Simulation summary

| formula | symmetry | system | experimental value | theory | result |
|---|---|---|---|---|---|
| In3AlP2As2 | #25 | - | - | DFT (PBEsol) | lowest optical phonon at the zone centre (negative if imaginary) 46.63 cm⁻¹; mean lattice thermal conductivity at 300 K 16.84 W/(m K); mean lattice thermal conductivity at 300 K with a single isotope of each element 16.87 W/(m K) |
| SrBrI | #12 | - | - | r2SCAN+rVV10 | lowest optical phonon at the zone centre (negative if imaginary) 24.66 cm⁻¹ |
| SrO4 (strontium superoxide) | #10 | - | - | DFT-LDA | lowest optical phonon at the zone centre (negative if imaginary) 22.02 cm⁻¹ |
| TiS2 (titanium disulfide) | #29 | - | - | DFT (r2SCAN) | lowest optical phonon at the zone centre (negative if imaginary) 117.2 cm⁻¹ |
| TiNb2Ga2 | #127 | - | - | MACE-MPA-0 (machine-learned potential) | lowest optical phonon at the zone centre (negative if imaginary) 91.31 cm⁻¹ |
| FrGaTe2 | P63/mmc | - | - | DFT-LDA | lowest optical phonon at the zone centre (negative if imaginary) 23.55 cm⁻¹ |
| In2Te5 (diindium pentatelluride) | #87 | - | - | DFT-LDA | lowest optical phonon at the zone centre (negative if imaginary) 38.81 cm⁻¹ |
| BaTiSe3 (barium titanium selenide) | #156 | - | - | DFT (PBEsol) | lowest optical phonon at the zone centre (negative if imaginary) 77.95 cm⁻¹ |
| Ruddlesden-Popper Ba2ZrO4 | I4/mmm | -1.5% biaxial strain in the (001) plane | - | DFT (PBEsol) | lowest optical phonon at the zone centre (negative if imaginary) 84.25 cm⁻¹; mean electronic relative permittivity 4.580; long-wavelength refractive index (mean over directions) 2.140; birefringence (extraordinary less ordinary index) 0.022 |
| B4 zinc oxide | - | -1.5% (10-10) biaxial strain | unstrained ZnO (P63mc): thermal conductivity = 60 W/(m K) (300 K), thermal conductivity = 54 W/(m K) (single crystal, along c, 300 K); unstrained ZnO (wurtzite, P63mc): thermal conductivity = 60 W/(m K) (in the basal plane) | DFT (r2SCAN) | lowest optical phonon at the zone centre (negative if imaginary) 89.41 cm⁻¹; mean lattice thermal conductivity at 300 K 48.28 W/(m K); lattice thermal conductivity across the c axis at 300 K 46.10 W/(m K); lattice thermal conductivity along the c axis at 300 K 52.64 W/(m K); mean lattice thermal conductivity at 300 K with a single isotope of each element 53.71 W/(m K) |
| ZnTe (zinc telluride) | #181 | - | - | PET-OMAD-S (machine-learned potential) | lowest optical phonon at the zone centre (negative if imaginary) 47.63 cm⁻¹ |
| SrIr2As2 | #139 | - | - | PET-OMAD-S (machine-learned potential) | lowest optical phonon at the zone centre (negative if imaginary) 87.08 cm⁻¹ |
| 2H-zinc sulfide | - | 2 GPa | ZnS (cubic, F-43m) at ambient pressure: thermal conductivity = 0.27 W/(cm K), or 27 W/(m K) (300 K); ZnS (wurtzite, P63mc) at ambient pressure: thermal conductivity = 27 W/(m K) (in the basal plane); ZnS (zincblende, F-43m) at ambient pressure: thermal conductivity = 26.4 W/(m K) (273 K, natural mineral) | DFT (PBEsol) | lowest optical phonon at the zone centre (negative if imaginary) 67.12 cm⁻¹; mean lattice thermal conductivity at 300 K 43.95 W/(m K); lattice thermal conductivity across the c axis at 300 K 43.75 W/(m K); lattice thermal conductivity along the c axis at 300 K 44.35 W/(m K); mean lattice thermal conductivity at 300 K with a single isotope of each element 51.20 W/(m K) |
| Cu2ZnSnS4 (CZTS) | #82 | - | - | DFT (PBEsol) | lowest optical phonon at the zone centre (negative if imaginary) 76.93 cm⁻¹ |
| Sc2GaAl | #225 | - | - | MACE-MPA-0 (machine-learned potential) | lowest optical phonon at the zone centre (negative if imaginary) 148.5 cm⁻¹ |
| Sn2GeSi5 | #111 | - | - | DFT (PBEsol) | lowest optical phonon at the zone centre (negative if imaginary) 66.35 cm⁻¹ |
| Ti3Ir2NiAl3 | #189 | - | - | DFT (r2SCAN) | lowest optical phonon at the zone centre (negative if imaginary) 101.3 cm⁻¹ |
| In5As2Sb3 | #44 | - | - | PET-OMat-S (machine-learned potential) | lowest optical phonon at the zone centre (negative if imaginary) 31.58 cm⁻¹ |
| Ga7P3As2Sb2 | #160 | - | - | DFT (PBEsol) | lowest optical phonon at the zone centre (negative if imaginary) 31.71 cm⁻¹ |
| NbWMoC3 | #8 | - | - | DFT (PBEsol) | lowest optical phonon at the zone centre (negative if imaginary) 193.7 cm⁻¹; electron-phonon coupling constant λ 0.439; electrons' mean free path at 300 K 5.607 nm |
| CSi3 | #187 | (0001) in-plane biaxial strain of +2.25%, no out-of-plane cell relaxation | - | DFT (r2SCAN) | lowest optical phonon at the zone centre (negative if imaginary) 95.27 cm⁻¹ |
| WZ indium phosphide | - | +3% [11-20]/[0001] shear strain | - | hybrid DFT (HSE06) | lowest optical phonon at the zone centre (negative if imaginary) 55.87 cm⁻¹ |
| MgIr3 | #44 | - | - | PET-OMat-S (machine-learned potential) | lowest optical phonon at the zone centre (negative if imaginary) 125.2 cm⁻¹ |
| CsKAuP | #11 | 2 GPa | - | DFT (r2SCAN) | lowest optical phonon at the zone centre (negative if imaginary) 40.92 cm⁻¹ |
| CsLiSe | #129 | - | - | rSCAN | lowest optical phonon at the zone centre (negative if imaginary) 54.73 cm⁻¹ |
| MnRuP4 | P2/m | - | - | SevenNet-l3i5 (machine-learned potential) | lowest optical phonon at the zone centre (negative if imaginary) 90.15 cm⁻¹ |
| HgGeS | #156 | (0001) in-plane biaxial strain of +2.4%, no out-of-plane cell relaxation | - | rVV10 | lowest optical phonon at the zone centre (negative if imaginary) 23.31 cm⁻¹ |
| pyrite-type tin dioxide | #205 | +0.75% [110]/[001] shear strain | - | DFT (r2SCAN) | lowest optical phonon at the zone centre (negative if imaginary) 108.0 cm⁻¹ |
| Ta4AuC2S | #187 | - | - | DFT (PBEsol) | lowest optical phonon at the zone centre (negative if imaginary) 63.01 cm⁻¹; resistivity from phonons at 300 K (in the basal plane) 26.16 μΩ cm; resistivity from phonons at 300 K (along c) 84.38 μΩ cm; electron-phonon coupling constant λ 0.472; electrons' mean free path at 300 K 5.151 nm |
| GeZr4S3Se7 | #156 | at the lattice parameters of HfZr4S3Se7 | - | r2SCAN+D3(BJ) | lowest optical phonon at the zone centre (negative if imaginary) 13.62 cm⁻¹ |
| Mg3BN3 (magnesium boron nitride) | #123 | -1.5% (001) biaxial strain | - | DFT (PBEsol) | lowest optical phonon at the zone centre (negative if imaginary) 144.5 cm⁻¹ |
| RaCd2As2 | #164 | - | - | hybrid DFT (HSE06) | lowest optical phonon at the zone centre (negative if imaginary) 57.32 cm⁻¹ |